Simulation summary

As measured, GaAs (F-43m) has a density of 5307 kg/m³ (cubic, single crystal) and a cohesive energy of 154.7 kcal/mol. r2SCAN+rVV10 predicts that zinc-blende GaAs (F-43m) has a density of 5.34 g/cm³ and a cohesive energy of 3.49 eV/atom. In the lab, BaSe (Fm-3m) shows a volume of 35.94 Å³/atom (diffraction). GGA-PBEsol gives rock-salt BaSe (Fm-3m) a volume of 35.1 Å³ per atom. HSE gives BaPb2BrF5 (P4/mmm) a calculated least direct gap of 4.02 eV. PET-MAD corrected by r2SCAN, by classical dynamics predicts that Sr2LaF7 (Imm2) (element: F, temperature: 800, vacancies: 0) has a log10 of F's tracer diffusion coefficient (or its upper limit) at 800 K in the perfect crystal, in dynamics under a potential corrected by DFT of -5.99 cm²/s and a log ionic conductivity of F (or its upper limit) at 800 K in the perfect crystal of -0.72 log₁₀ of S/cm. r2SCAN+U predicts that MnRhO3 (Pna21) has a density of 6.79 g/cm³ and an energy above competing phases of 29 meV/atom. r2SCAN+rVV10 predicts that NiMn2P3O9F3 (P63mc) has a density of 3.68 g/cm³, an energy above competing phases of 20 meV/atom and a cohesive energy of 5.19 eV/atom. r²SCAN predicts that LaCdIn (P63/mmc) has a volume of 28.0 Å³ per atom. r²SCAN gives Ce3BC3 (P4/mmm) a volume of 15.8 Å³ per atom.